Computed values

| Compound | Space group | Case | Functional | Volume per atom [Å³ per atom] | experiment |
|---|---|---|---|---|---|
| Ca3N2 | Pbcn | - | r²SCAN | 17.3 | - |
| C8H7CuO2S | Pc, no. 7 | - | r2SCAN+rVV10 | 9.9 | volume 10.53 Å³/atom (293 K, diffraction) |
| Hf2Pt2S3Se5 | P3m1 | at 4 GPa | r2SCAN+D3(BJ) | 20.5 | - |
| Sc4SnGeC | Cmcm, no. 63 | - | r²SCAN | 20.1 | - |
| TiRuW2N4 | Pmm2, no. 25 | - | MACE-MPA-0 (machine-learned potential) | 10.4 | - |
| Si2HCl5 | P2_1/c, no. 14 | +1.2% uniaxial strain along [001] | SevenNet-0+D3(BJ) (machine-learned potential) | 26.6 | - |
| La4Ru2Sn | Cc, no. 9 | - | r²SCAN | 28.4 | - |
| HgGaO2 | P2/m, no. 10 | - | r2SCANh | 15.3 | - |